Calculated properties

thorium monoselenide (Fm-3m) was studied in r2SCAN+rVV10, where its average volume per atom equals 26 A^3/atom. When ThSe (Fm-3m) is measured, the volume is 25.35 Å³/atom (diffraction).

Within HSE06+D3, Hf2SnS2Se4 (P3m1) is found to have an average volume per atom of 25 A^3/atom.